Computed values

formula	symmetry	case	method	result	measured
monoclinic TiBaLiF₆	C2/c	-	r2SCAN+U	other spins edge below the valence band top 4.65 eV; other spins edge above the conduction band bottom 0.64 eV	-
AmClF	P4/nmm	-	r²SCAN	mean Bader basin volume (Am) 20.8 Å³; mean Bader basin volume (Cl) 25.9 Å³; mean Bader basin volume (F) 12.3 Å³	-
cubic InAuMg	F4̄3m	-	DFT-LDA	density of states within about 0.2 eV of the Fermi level 0.381 states/eV per atom; mean Fermi velocity 10.96 10⁵ m/s; shear modulus (Hill average) 23.17 GPa; Young's modulus (Hill average) 63.50 GPa; elastic constant C11 110.2 GPa; elastic constant C12 67.01 GPa	-
tetragonal PtCoZr₄	P4/mcc	-	r²SCAN	density of states within about 0.4 eV of the Fermi level 1.092 states/eV per atom	-
MnNi4Sb	C2/m	-	r²SCAN	net moment 0.00 μB/atom	-
NiHf3S6	R-3	-	r²SCAN	density 6.78 g/cm³	-
La2Pd4PtGe3	P-4m2	-	r²SCAN	energy of formation -0.83 eV/atom	-
orthorhombic RbBiS₄C₄N₄	P2₁2₁2	-	r²SCAN	elastic constant (C11) 17.7 GPa; elastic constant (C12) 10.6 GPa; elastic constant (C13) 5.8 GPa; elastic constant (C22) 41.7 GPa; elastic constant (C23) 0.4 GPa; elastic constant (C33) 22.1 GPa	-
Ba₃V₂O₈(011̄2)/SrMg₂As₂(0001), coincidence cell 2	-	-	r2SCAN+rVV10 with HSE06 band edges	valence offset (film less substrate) -4.12 eV; conduction offset (film less substrate) -0.636 eV	-
trigonal PbKCsCl₆	P312	-	r2SCAN+rVV10	energy above hull 95 meV/atom; cohesive energy 2.96 eV/atom; density 2.92 g/cm³; formation energy with spin-orbit coupling -1.524 eV/atom	-
triclinic C₁₆H₁₁Cl₂CuN₃O₂	P1̄	-	r2SCAN+rVV10	electron density of states mass 15 m_e; effective density of conduction states at 300 K 1.5e+21 per cm³; distance to the next conduction band of its spin 0.02 eV; hole density of states mass 13 m_e; effective density of valence states at 300 K 1.2e+21 per cm³; distance to the next valence band of its spin 0.02 eV	-
tetragonal PbSiN₂	I4̄2d	-	PET-MAD-S 1.6 (machine-learned potential)	lowest optical phonon at the zone centre (negative if imaginary) -191.2 cm⁻¹	-
hexagonal AgRbTe	P6₃/mmc	on the lattice of CsAgTe	HSE	mean distance to the nearest neighbour 3.192 Å; mean distance from the Rb site to its 12 nearest neighbours 3.972 Å	-
trigonal MoAl₂ScO₆	P3̄m1	-	r2SCAN+U	calculated least direct gap 3.92 eV; calculated band gap with spin-orbit coupling 3.75 eV	-
tetragonal TbB₄	P4/mbm	-	r²SCAN	shear modulus 154 GPa; Young's modulus 362 GPa; Poisson ratio 0.18; density 6.60 g/cm³; hydrostatic bulk modulus 186 GPa; universal anisotropy index 0.34	density = 6.576 g/cm³ (X-ray density), bulk modulus = 176.1 GPa (powder, 295 K, diamond-cell XRD to 10 GPa)
hexagonal Co₂La (112̄0) surface	P6/mmm	5.8 Å film	GGA-PBEsol	mean distance to the nearest neighbour 2.448 Å; distance between the film's outermost nuclei 4.016 Å; shortest distance between two atoms 2.150 Å	-
orthorhombic TaW₃	Pmm2	-	r²SCAN	energy of formation 0.09 eV/atom	-
O3-type CrKO₂	-	-	r2SCAN+U	percent change of axes for 1 percent of volume (a) 0.32; percent change of axes for 1 percent of volume (c) 0.37	-
trigonal Bi₃SbTe₄I₄	P3m1	-	DFT-LDA	energy of formation -0.50 eV/atom	-
cubic AuTi₃N	Pm3̄m	+2% biaxial strain in the (001) plane	GGA-PBEsol	density of states within about 0.2 eV of the Fermi level 0.910 states/eV per atom; spin polarisation near the Fermi level 22.29 %; largest spin moment on one atom 0.188 μB; energy relative to the unstrained cell 10.71 meV/atom; mean in-plane stress, positive in tension 6.616 GPa	-
rhombohedral AuRh₂CoLa₆	R3	-	r²SCAN	interband ε2 (0.5 eV) 65; interband ε2 (0.75 eV) 44; interband ε2 (1 eV) 38; interband ε2 (1.25 eV) 27; interband ε2 (1.5 eV) 25; interband ε2 (2 eV) 18	-
C18H26N6O10	P-1	-	r2SCAN+rVV10 shifted to the HSE06 gap	onset of direct absorption at 1 per μm 4.95 eV; calculated onset above band gap 0.23 eV; onset of direct absorption at 10 per μm 5.44 eV; direct absorption at 589 nm 0.00 per μm; efficiency of an ideal solar cell 0.5 μm thick by direct absorption 0.0 %	-
Li2MgSi	P-43m	Zn on Li's site, site 1a at 0 0 0, in the growth that favours it most	r2SCAN with HSE06 band edges	formation energy with Fermi level in mid gap 0.63 eV	-
monoclinic Sr₄AsPBr₂	P2/m	at 300 K	r2SCAN+rVV10	lattice thermal conductivity within one 100 nm grain (a) 1.7 W/(m K); lattice thermal conductivity within one 100 nm grain (b) 2.0 W/(m K); lattice thermal conductivity within one 100 nm grain (c) 1.2 W/(m K)	-